Calculated properties

At the r²SCAN level, juangodoyite Na2Cu(CO3)2 in P21/c (at 300 K) shows a lattice thermal conductivity (a) of 1.2 W/(m K) and a lattice thermal conductivity (b) of 1.9 W/(m K).

According to r²SCAN, GaMo4Se4S4 in F-43m has a net moment of 0.08 μB per atom.

According to HSE, the (11-20) surface of Sc2InS in R-3m (7.1 Å film) has a work function of 3.11 eV.

At the r²SCAN level, ZrTiCo2Ni12 in I4/mmm shows an energy of formation of -0.16 eV per atom.

According to r²SCAN, Hf₄InSnC₂ in P6̄m2 has an energy of formation of -0.83 eV per atom.

At the r²SCAN+rVV10 and r²SCAN level, La₂SnSe₄ in C2/m shows a strongest infrared line of 139 cm-1, a strongest infrared line's intensity of 587 km/mol, a total infrared intensity of 2818 km/mol and a highest polar longitudinal frequency of 216 cm-1.

At the r²SCAN+rVV10 level, AcSbS in P4/nmm shows a permittivity at 633 nm (ε1) of -0.26 and a permittivity at 633 nm (ε2) of 3.2.

At the HSE level, BeTi2O5 in Cmcm shows an energy of formation of -2.95 eV per atom.

According to r²SCAN+U, Fe₆O₅F₇ in P1 has a calculated least direct gap slope with log volume of 0.06 eV, a log moment slope with log volume of 0.12 and a hydrostatic bulk modulus of 144 GPa.

According to r²SCAN+rVV10, Bi₂TeSe₂ in R3m has a rms displacement along one axis at 298 K (Bi) of 0.117 Å, a rms displacement along one axis at 298 K (Te) of 0.111 Å and a rms displacement along one axis at 298 K (Se) of 0.112 Å.

According to r²SCAN+rVV10, a (101̄0)-oriented surface of Ca₃TeSeS in P6₃mc has a surface ionization energy of 4.37 eV.

According to r²SCAN+rVV10, C₉H₅ClN₂OS in P1̄ has a nearest neighbours (C–H) of 1.08 Å, a nearest neighbours (C–N) of 1.16 Å, a nearest neighbours (C–O) of 1.36 Å, a nearest neighbours (C–C) of 1.38 Å, a nearest neighbours (C–S) of 1.73 Å and a nearest neighbours (C–Cl) of 1.74 Å.

According to HSE, Sc₆TeS₁₂ in R3̄ has a volume of 20.7 Å³ per atom.

As measured, FeAu (P4/mmm) has an ordered moment of 2.5 μB (film, for Fe). According to r²SCAN, FeAu in Pm3̄m (remark: not the ground state) has a largest spin moment on one atom of 3.195 μB.

At the r²SCAN+rVV10 level, Os(NH₃)₄(NO)Cl₃ in I4mm (remark: has imaginary modes) shows a most imaginary phonon frequency of -135 cm-1, a highest phonon frequency of 3522 cm-1 and a highest longitudinal phonon frequency at gamma of 3521 cm-1.

At the r²SCAN level, NbNiIr in P6₃/mmc shows a field gradient Vzz (Nb) of 5.28 ×10²¹ V/m², a field gradient's asymmetry (Nb) of 0.00, a quadrupole coupling size (Nb) of 40.9 MHz, a highest NQR line (Nb) of 6.81 MHz, a field gradient Vzz (Ni) of -1.29 ×10²¹ V/m² and a field gradient's asymmetry (Ni) of 0.00.

According to r²SCAN, a (013)-oriented surface of TiVW₂ in Immm has a work function of 3.76 eV.

At the r²SCAN level, NbNiAuZn in P4mm (remark: metallic, and in good metals electrons carry most of the heat) shows a bulk over shear modulus of 3.43, a longitudinal sound speed of 4.49 km/s, a transverse sound speed of 2.06 km/s, a mean sound speed of 2.32 km/s, a Debye temperature of 282 K and a minimum lattice thermal conductivity of 0.80 W/(m K).

At the an estimate of the branch point (r²SCAN+rVV10) level, GaAlN₂ in P3m1 shows a height of the branch point above the valence-band top of 2.25 eV.

According to r²SCAN+rVV10, Gd₁₀C₄Cl₁₇ in P1̄ has an energy of formation of -2.18 eV per atom.

At the r²SCAN level, LaMn₄Al₈ in I4/mmm shows a vibrational free energy (50 K) of 42 meV/atom, a vibrational free energy (100 K) of 41 meV/atom, a vibrational free energy (200 K) of 29 meV/atom, a vibrational free energy (298 K) of 7 meV/atom, a vibrational free energy (600 K) of -101 meV/atom and a vibrational free energy (1000 K) of -303 meV/atom.

At the r²SCAN+U shifted to the HSE06 gap level, CsFe(SO₄)₂ in P3̄m1 shows a refractive index at 589 nm (across c) of 1.71 and a refractive index at 589 nm (along c) of 1.70.

At the r²SCAN level, Mg₂GaBi in P4/mmm shows a reflectance (450 nm) of 72 %, a reflectance (550 nm) of 65 %, a reflectance (633 nm) of 62 % and a reflectance (650 nm) of 64 %.

At the r²SCAN level, Lu₂CoB₆ in Pbam shows a resistivity times mean free path along worst axis of 62.6 ×10⁻¹⁶ Ω m² and a spin polarisation of current of 62 %.

At the r²SCAN level, NiPd₄Pt₃ in I4/mmm shows a volume of 14.7 Å³ per atom.

At the r²SCAN with HSE06 band edges level, substitutional vanadium on the gallium site in CdGaAsS in R3m (under the most favorable growth conditions for the defect) (remark: further charges may be stable) shows a formation energy with Fermi level at valence band top (charge +2) of 1.23 eV, a formation energy with Fermi level at valence band top (charge +1) of 1.04 eV, a formation energy with Fermi level at valence band top (charge 0) of 1.13 eV and a formation energy with Fermi level at valence band top (charge -1) of 2.78 eV.

At the r²SCAN level, Ca2Pd(PO4)2 in C2/m (remark: elastically unstable) shows an elastic constant (C11) of 159 GPa, an elastic constant (C12) of 59.5 GPa, an elastic constant (C13) of 50.1 GPa, an elastic constant (C22) of 183 GPa, an elastic constant (C23) of 36.4 GPa and an elastic constant (C33) of 111 GPa.

At the SCAN level, Re₂AlGaSi₂ in P4mm (1/1 SL) (remark: doubtful: it includes the strain energy of another functional's geometry) shows an energy of formation of -0.43 eV per atom.

At the r²SCAN level, NbFeB3 in Cmcm shows a resistivity times mean free path along worst axis of 23.0 ×10⁻¹⁶ Ω m².

At the r²SCAN level, In₂GaP₂As in I4̄m2 ((001)-plane biaxial strain: -1.5%) shows a lowest optical phonon at the zone centre (negative if imaginary) of 56.49 cm⁻¹, a mean lattice thermal conductivity at 300 K of 22.69 W/(m K), a lattice thermal conductivity across the c axis at 300 K of 25.34 W/(m K) and a mean lattice thermal conductivity at 300 K with a single isotope of each element of 22.93 W/(m K).

At the r²SCAN with HSE06 band edges level, a gallium interstitial (Gaᵢ) in orthorhombic LaGaO₃ (remark: further charges may be stable) shows a zero phonon line (hole capture at charge +1) of 3.44 eV, a relaxation energy (hole capture at charge +1) of 1.01 eV, a mean phonon energy (hole capture at charge +1) of 59 meV, a lower bound on the Huang Rhys factor (hole capture at charge +1) of 17.3, a classical barrier to nonradiative capture (hole capture at charge +1) of 1.45 eV and an emission peak if radiative (hole capture at charge +1) of 2.43 eV.

At the r²SCAN shifted to the HSE06 gap level, KLu(SeO₄)₂ in R3̄ shows an onset of direct absorption at 1 per μm of 6.62 eV, a calculated onset above band gap of 0.62 eV, an onset of direct absorption at 10 per μm of 6.81 eV, a direct absorption at 589 nm of 0.00 per μm and an efficiency of an ideal solar cell 0.5 μm thick by direct absorption of 0.0 %.